r²SCAN+U gives Li4CuNi3O8 [C2/m] an electron mass (along b) of 2.9 m_e, an electron mass (at 4° from c) of 3.2 m_e and an electron mass (at 4° from the normal to the bc plane) of 8.7 m_e.
r²SCAN+rVV10 predicts that Ba3GaBi3 [Cmce] has an electron mass (along c) of 0.36 m_e, an electron mass (along a) of 0.48 m_e and an electron mass (along b) of 0.55 m_e.
r²SCAN+U gives Cs2NaMo3F12 [R-3m] an electron mass (in the ab plane) of 0.99 m_e and an electron mass (along c) of 1.7 m_e.
r²SCAN+rVV10 gives CsTlSiTe2S [C2/m] an electron mass (at 8° from a) of 0.31 m_e, an electron mass (at 8° from the normal to the ab plane) of 0.71 m_e and an electron mass (along b) of 3.3 m_e.
r²SCAN+rVV10 predicts that BaPuO2(TeO3)2 [C2/m] has an electron mass (along b) of 2.2 m_e and an electron mass (along c) of 28 m_e.
r²SCAN+rVV10 predicts that NaEuCl4 [P2/c] has an electron mass (along b) of 4.5 m_e, an electron mass (at 15° from the normal to the ab plane) of 6.8 m_e and an electron mass (at 15° from a) of 20 m_e.
r²SCAN+rVV10 predicts that K2Se2 [P-62m] has an electron mass (in the ab plane) of 2.7 m_e and an electron mass (along c) of 0.14 m_e.
r²SCAN+U predicts that Ca2CoIrO6 [P2_1/c] has an electron mass (at 17° from c) of 6.7 m_e, an electron mass (along b) of 12 m_e and an electron mass (at 17° from the normal to the bc plane) of 15 m_e.
r²SCAN+rVV10 gives C16H13ClO2 [P2_1] an electron mass (along b) of 2.9 m_e and an electron mass (along a) of 23 m_e.
r²SCAN+U predicts that Fe2Ti3W(PO4)6 [P1] has an electron mass (at 5° from [111]) of 20 m_e.
DFT-r2SCAN predicts that Nb2Rh2GaBi [I-42d] has an electron mass (in the ab plane) of 0.25 m_e and an electron mass (along c) of 0.61 m_e.
DFT-r2SCAN predicts that Ba4ScWReO12 [R3m] has an electron mass (in the ab plane) of 1.6 m_e.
DFT-r2SCAN predicts that La4O4Te3 [Amm2] has an electron mass (along a) of 0.10 m_e, an electron mass (along b) of 2.2 m_e and an electron mass (along c) of 5.1 m_e.
DFT-r2SCAN predicts that K3CaHAs2O8 [C2/m] has an electron mass (at 12° from [101]) of 0.48 m_e and an electron mass (across that direction) of 0.51 m_e.
r²SCAN+rVV10 gives Tl3SmY2Se6 [C2/m] an electron mass (along a) of 0.52 m_e, an electron mass (along b) of 0.55 m_e and an electron mass (normal to the ab plane) of 6.3 m_e.
DFT-r2SCAN gives PrAlH6 [R-3m] an electron mass (in the ab plane) of 0.24 m_e and an electron mass (along c) of 0.91 m_e.
DFT-r2SCAN predicts that SrPdO3 [Cmcm] has an electron mass (along a) of 1.2 m_e, an electron mass (along b) of 1.6 m_e and an electron mass (along c) of 2.2 m_e.
DFT-r2SCAN predicts that Ba2LaInO5 [Cmc2_1] has an electron mass (along a) of 0.42 m_e, an electron mass (along b) of 0.45 m_e and an electron mass (along c) of 0.48 m_e.
DFT-r2SCAN predicts that Rb2HgAcF8 [P-1] has an electron mass (at 7° from c) of 14 m_e and an electron mass (at 7° from a) of 26 m_e.
DFT-r2SCAN predicts that 8-manganese tetraphosphide [C2/c] has an electron mass (at 3° from [10−1]) of 1.3 m_e, an electron mass (along b) of 1.4 m_e and an electron mass (at 28° from the normal to the bc plane) of 2.2 m_e.
r²SCAN+rVV10 gives FrKPo2 [P-6m2] an electron mass (in the ab plane) of 0.86 m_e and an electron mass (along c) of 0.096 m_e.
r²SCAN+rVV10 gives CdAs2 [I4122] an electron mass (in the ab plane) of 0.47 m_e and an electron mass (along c) of 0.11 m_e. Measurements on it find an electron mass of 0.58 m_e (in the basal plane, cyclotron resonance) and an electron mass of 0.15 m_e (along c, cyclotron resonance).
r²SCAN+U gives Ca4FeO5 [C2/m] an electron mass (at 6° from [10−1]) of 0.74 m_e, an electron mass (at 20° from [101]) of 1.0 m_e and an electron mass (along b) of 1.7 m_e.
r²SCAN+rVV10 predicts that C3H6NO5PZn [P21/c] has an electron mass (at 6° from the normal to the ab plane) of 1.9 m_e, an electron mass (along b) of 3.2 m_e and an electron mass (at 6° from a) of 11 m_e.